- rhombohedral calcium subnitride in #166: optB86b-vdW bulk modulus B0 37 GPa; vs experiment: bulk modulus 45 GPa (synchrotron powder XRD in a diamond-anvil cell at room temperature)
- double perovskite LiBa2ReO6: r2SCAN bulk modulus B0 94 GPa
- cubic KSrHgSb in #216: PBEsol bulk modulus B0 28 GPa
- monoclinic Ca2PbTiO6 in #14: r2SCAN bulk modulus B0 158 GPa
- Y2CrO6 in Pnma: r2SCAN bulk modulus B0 69 GPa
- tetragonal Lu2Hf2O5Se2 in #139: PBEsol bulk modulus B0 132 GPa
- rhombohedral Ta2BSe2 in #166: r²SCAN+rVV10 bulk modulus B0 67 GPa
- Sr3Co2Sn7 in Cmmm: r2SCAN bulk modulus B0 55 GPa